Q: What does r2SCAN give for Cu2BaGe2 (space group #139) (remark: metallic, and in good metals electrons carry most of the heat)?
A: The B/G ratio is 1.85, the speed of sound (longitudinal) is 4.14 km/s, the transverse elastic wave velocity vt is 2.32 km/s, the average acoustic velocity is 2.58 km/s, the ΘD is 283 K and the minimum phonon thermal conductivity is 0.66 W/mK.

Q: What does r2SCAN give for MgTi2Ni3 (space group P4/mmm) (remark: metallic, and in good metals electrons carry most of the heat)?
A: The B/G ratio is 2.32, the speed of sound (longitudinal) is 5.66 km/s, the transverse elastic wave velocity vt is 2.96 km/s, the average acoustic velocity is 3.31 km/s, the ΘD is 410 K and the minimum phonon thermal conductivity is 1.1 W/mK.

Task: estimate the r2SCAN result for Ni2MoSi2 (space group #127) (remark: metallic, and in good metals electrons carry most of the heat).
Answer: B/G ratio 1.91, speed of sound (longitudinal) 7.23 km/s, transverse elastic wave velocity vt 4.02 km/s, average acoustic velocity 4.47 km/s, ΘD 584 K and minimum phonon thermal conductivity 1.6 W/mK

Q: What does r2SCAN give for Al4Rh2Ni (space group #166) (remark: metallic, and in good metals electrons carry most of the heat)?
A: The B/G ratio is 2.01, the speed of sound (longitudinal) is 6.66 km/s, the transverse elastic wave velocity vt is 3.64 km/s, the average acoustic velocity is 4.06 km/s, the ΘD is 499 K and the minimum phonon thermal conductivity is 1.3 W/mK.

Q: What does r²SCAN+rVV10 give for Ga2PtBa8 (space group #12) (remark: metallic, and in good metals electrons carry most of the heat)?
A: The B/G ratio is 2.10, the speed of sound (longitudinal) is 2.11 km/s, the transverse elastic wave velocity vt is 1.14 km/s, the average acoustic velocity is 1.27 km/s, the ΘD is 104 K and the minimum phonon thermal conductivity is 0.18 W/mK.

Q: What does r2SCAN give for GaIr2Y2 (space group #71) (remark: metallic, and in good metals electrons carry most of the heat)?
A: The B/G ratio is 3.09, the speed of sound (longitudinal) is 4.27 km/s, the transverse elastic wave velocity vt is 2.03 km/s, the average acoustic velocity is 2.28 km/s, the ΘD is 250 K and the minimum phonon thermal conductivity is 0.63 W/mK.

Q: What does r²SCAN+rVV10 give for C22H20CuN4O6 (space group #2)?
A: The B/G ratio is 2.22, the speed of sound (longitudinal) is 3.97 km/s, the transverse elastic wave velocity vt is 2.10 km/s, the average acoustic velocity is 2.35 km/s, the ΘD is 333 K and the minimum phonon thermal conductivity is 1.0 W/mK.

Q: What does r2SCAN give for TaSr3N3 (space group #176)?
A: The B/G ratio is 2.95, the speed of sound (longitudinal) is 4.11 km/s, the transverse elastic wave velocity vt is 1.98 km/s, the average acoustic velocity is 2.23 km/s, the ΘD is 240 K and the minimum phonon thermal conductivity is 0.59 W/mK.

Q: What does r2SCAN give for GaAuO2 (space group #194)?
A: The B/G ratio is 2.97, the speed of sound (longitudinal) is 5.01 km/s, the transverse elastic wave velocity vt is 2.42 km/s, the average acoustic velocity is 2.72 km/s, the ΘD is 353 K and the minimum phonon thermal conductivity is 1.0 W/mK.

Q: What does r²SCAN+rVV10 give for La4GeSb2 (space group #122) (remark: metallic, and in good metals electrons carry most of the heat)?
A: The B/G ratio is 1.73, the speed of sound (longitudinal) is 3.67 km/s, the transverse elastic wave velocity vt is 2.09 km/s, the average acoustic velocity is 2.33 km/s, the ΘD is 219 K and the minimum phonon thermal conductivity is 0.44 W/mK.

Task: estimate the r²SCAN+rVV10 result for Ca2YSe3 (space group P-3m1) (remark: metallic, and in good metals electrons carry most of the heat).
Answer: B/G ratio 1.52, speed of sound (longitudinal) 5.15 km/s, transverse elastic wave velocity vt 3.05 km/s, average acoustic velocity 3.38 km/s, ΘD 345 K and minimum phonon thermal conductivity 0.74 W/mK

Task: estimate the r²SCAN+rVV10 result for GaCsSe2-mC64.
Answer: B/G ratio 2.09, speed of sound (longitudinal) 3.09 km/s, transverse elastic wave velocity vt 1.67 km/s, average acoustic velocity 1.87 km/s, ΘD 176 K and minimum phonon thermal conductivity 0.36 W/mK

Q: What does r2SCAN give for Al3CuIr2ZrHf2 (space group #38) (remark: metallic, and in good metals electrons carry most of the heat)?
A: The B/G ratio is 2.16, the speed of sound (longitudinal) is 5.02 km/s, the transverse elastic wave velocity vt is 2.69 km/s, the average acoustic velocity is 3.00 km/s, the ΘD is 349 K and the minimum phonon thermal conductivity is 0.88 W/mK.

Q: What does r²SCAN+rVV10 give for LaGeBi (space group #63) (remark: metallic, and in good metals electrons carry most of the heat)?
A: The B/G ratio is 1.57, the speed of sound (longitudinal) is 3.80 km/s, the transverse elastic wave velocity vt is 2.23 km/s, the average acoustic velocity is 2.47 km/s, the ΘD is 241 K and the minimum phonon thermal conductivity is 0.49 W/mK.

Q: What does r2SCAN give for AlRh4Mn3 (space group #47) (remark: metallic, and in good metals electrons carry most of the heat)?
A: The B/G ratio is 1.90, the speed of sound (longitudinal) is 5.89 km/s, the transverse elastic wave velocity vt is 3.27 km/s, the average acoustic velocity is 3.65 km/s, the ΘD is 453 K and the minimum phonon thermal conductivity is 1.2 W/mK.

Task: estimate the r²SCAN+rVV10 result for Ba8Sb5Te (space group #82) (remark: metallic, and in good metals electrons carry most of the heat).
Answer: B/G ratio 1.79, speed of sound (longitudinal) 3.17 km/s, transverse elastic wave velocity vt 1.79 km/s, average acoustic velocity 1.99 km/s, ΘD 173 K and minimum phonon thermal conductivity 0.32 W/mK

Task: estimate the r2SCAN result for Pt3PdNi4 (space group #99) (remark: metallic, and in good metals electrons carry most of the heat).
Answer: B/G ratio 2.42, speed of sound (longitudinal) 4.86 km/s, transverse elastic wave velocity vt 2.51 km/s, average acoustic velocity 2.81 km/s, ΘD 355 K and minimum phonon thermal conductivity 0.99 W/mK

Task: estimate the r2SCAN result for TmPb2SbO6 (space group #12).
Answer: B/G ratio 2.64, speed of sound (longitudinal) 4.90 km/s, transverse elastic wave velocity vt 2.46 km/s, average acoustic velocity 2.76 km/s, ΘD 340 K and minimum phonon thermal conductivity 0.94 W/mK

Task: estimate the r2SCAN result for TmRu2 (space group P63/mmc) (remark: metallic, and in good metals electrons carry most of the heat).
Answer: B/G ratio 4.26, speed of sound (longitudinal) 4.52 km/s, transverse elastic wave velocity vt 1.91 km/s, average acoustic velocity 2.16 km/s, ΘD 250 K and minimum phonon thermal conductivity 0.70 W/mK

Q: What does r2SCAN give for InRh5Mg6 (space group #71) (remark: metallic, and in good metals electrons carry most of the heat)?
A: The B/G ratio is 1.97, the speed of sound (longitudinal) is 5.24 km/s, the transverse elastic wave velocity vt is 2.88 km/s, the average acoustic velocity is 3.21 km/s, the ΘD is 384 K and the minimum phonon thermal conductivity is 0.98 W/mK.

Q: What does r2SCAN give for Y3Sc3RhSi2 (space group Amm2)?
A: The B/G ratio is 1.72, the speed of sound (longitudinal) is 5.65 km/s, the transverse elastic wave velocity vt is 3.23 km/s, the average acoustic velocity is 3.59 km/s, the ΘD is 378 K and the minimum phonon thermal conductivity is 0.84 W/mK.

Task: estimate the r2SCAN result for 6H-barium ruthenate (remark: metallic, and in good metals electrons carry most of the heat).
Answer: B/G ratio 2.38, speed of sound (longitudinal) 5.69 km/s, transverse elastic wave velocity vt 2.95 km/s, average acoustic velocity 3.30 km/s, ΘD 413 K and minimum phonon thermal conductivity 1.1 W/mK

Task: estimate the r²SCAN+rVV10 result for RhCs2OCl5 (space group #63).
Answer: B/G ratio 2.07, speed of sound (longitudinal) 2.88 km/s, transverse elastic wave velocity vt 1.56 km/s, average acoustic velocity 1.74 km/s, ΘD 172 K and minimum phonon thermal conductivity 0.37 W/mK

Task: estimate the r²SCAN+rVV10 result for TiK2S3 (space group #15).
Answer: B/G ratio 2.48, speed of sound (longitudinal) 4.46 km/s, transverse elastic wave velocity vt 2.29 km/s, average acoustic velocity 2.56 km/s, ΘD 258 K and minimum phonon thermal conductivity 0.57 W/mK

Q: What does r²SCAN+rVV10 give for HgNaCsS2 (space group #67)?
A: The B/G ratio is 1.95, the speed of sound (longitudinal) is 2.66 km/s, the transverse elastic wave velocity vt is 1.47 km/s, the average acoustic velocity is 1.64 km/s, the ΘD is 158 K and the minimum phonon thermal conductivity is 0.33 W/mK.

Task: estimate the r2SCAN result for NaCsH2 (space group #129).
Answer: B/G ratio 2.02, speed of sound (longitudinal) 2.84 km/s, transverse elastic wave velocity vt 1.55 km/s, average acoustic velocity 1.73 km/s, ΘD 182 K and minimum phonon thermal conductivity 0.41 W/mK

Task: estimate the r2SCAN result for AuZr3S (space group #63) (remark: metallic, and in good metals electrons carry most of the heat).
Answer: B/G ratio 3.00, speed of sound (longitudinal) 4.84 km/s, transverse elastic wave velocity vt 2.33 km/s, average acoustic velocity 2.61 km/s, ΘD 286 K and minimum phonon thermal conductivity 0.71 W/mK

Task: estimate the r2SCAN result for Ti2Tb2O5S2 (space group #139).
Answer: B/G ratio 2.13, speed of sound (longitudinal) 6.46 km/s, transverse elastic wave velocity vt 3.47 km/s, average acoustic velocity 3.87 km/s, ΘD 469 K and minimum phonon thermal conductivity 1.2 W/mK

Q: What does r2SCAN give for Al3InY4 (space group #123) (remark: metallic, and in good metals electrons carry most of the heat)?
A: The B/G ratio is 1.86, the speed of sound (longitudinal) is 4.85 km/s, the transverse elastic wave velocity vt is 2.71 km/s, the average acoustic velocity is 3.02 km/s, the ΘD is 311 K and the minimum phonon thermal conductivity is 0.68 W/mK.

Task: estimate the r2SCAN result for Zn2Au2Y (space group #139) (remark: metallic, and in good metals electrons carry most of the heat).
Answer: B/G ratio 4.23, speed of sound (longitudinal) 3.60 km/s, transverse elastic wave velocity vt 1.53 km/s, average acoustic velocity 1.72 km/s, ΘD 192 K and minimum phonon thermal conductivity 0.52 W/mK

Q: What does r2SCAN give for La5Sn3 (space group I4/mcm) (remark: metallic, and in good metals electrons carry most of the heat)?
A: The B/G ratio is 2.57, the speed of sound (longitudinal) is 3.25 km/s, the transverse elastic wave velocity vt is 1.64 km/s, the average acoustic velocity is 1.84 km/s, the ΘD is 170 K and the minimum phonon thermal conductivity is 0.35 W/mK.

Task: estimate the r2SCAN result for Al2Sm2SrO7 (space group #139).
Answer: B/G ratio 1.65, speed of sound (longitudinal) 7.12 km/s, transverse elastic wave velocity vt 4.12 km/s, average acoustic velocity 4.57 km/s, ΘD 605 K and minimum phonon thermal conductivity 1.7 W/mK
In the lab, it shows a mean speed of sound of 4.687 km/s (polycrystal, 94.8% dense, ultrasonic). In the lab, Al2Sm2SrO7 (alloy, I4/mmm) shows a Debye temperature of 598 K (94.8% dense, from elastic constants, from ultrasonic sound velocities).